Calculated properties

We ran AM05 on BaLaZn2Ge2 (P-3m1, #164) and found that its average volume per atom is 24.4 Å³ per atom.
We ran Stillinger-Weber (force field) on Cd4ZnS4Te (Imm2) and found that its average volume per atom is 25.3 Å³ per atom.
When CsRbAuCl (R3m, #160) is calculated with r2SCAN+rVV10, the average volume per atom is 40.4 Å³ per atom.
When Ni3Pt8Zn (P-3m1, #164) is calculated with r2SCAN, the average volume per atom is 14.2 Å³ per atom.
We ran r2SCAN+rVV10 on BaAu2SnSe4 (C222_1, #20) and found that its average volume per atom is 28.1 Å³ per atom.
We ran r2SCAN+D3(BJ)+SOC on B2Al3As5 (I-4m2, #119) and found that its average volume per atom is 18.7 Å³ per atom.
We ran PBEsol+U on Li5CuO4 (C2/m, #12) (biaxial ε∥ = -1.5%, (100) plane) and found that its average volume per atom is 9.4 Å³ per atom.
We ran PBEsol on TaV3Ga4 (Cm, #8) and found that its average volume per atom is 14.3 Å³ per atom.
When Zn2AlNS2 (Cmc2_1, #36) is calculated with SevenNet-0+D3(BJ) (machine-learned potential), the average volume per atom is 16.2 Å³ per atom.
We ran r2SCAN on KPbO2 (P-1, #2) and found that its average volume per atom is 17.7 Å³ per atom. In experiments on KPbO2 (P-1), the volume is 17.58 Å³/atom (diffraction).
We ran r2SCAN on a configurationally random alloy of CuAl0.233Rh0.767O2 (R-3m, #166) and found that its average volume per atom is 11.3 Å³ per atom.
We ran r2SCAN on TlCaHfF7 (Cmcm, #63) and found that its average volume per atom is 16.2 Å³ per atom.
When MgPtAgIn (F-43m, #216) is calculated with r2SCAN, the average volume per atom is 17.5 Å³ per atom.
When Ti2VAl (P4/mmm, #123) is calculated with r2SCAN, the average volume per atom is 15.9 Å³ per atom.
We ran r2SCAN on Ba2TiIrO6 (Fm-3m) and found that its average volume per atom is 12.8 Å³ per atom.
We ran r2SCAN on Ti2Zn3Al3 (Pmmm, #47) and found that its average volume per atom is 14.9 Å³ per atom.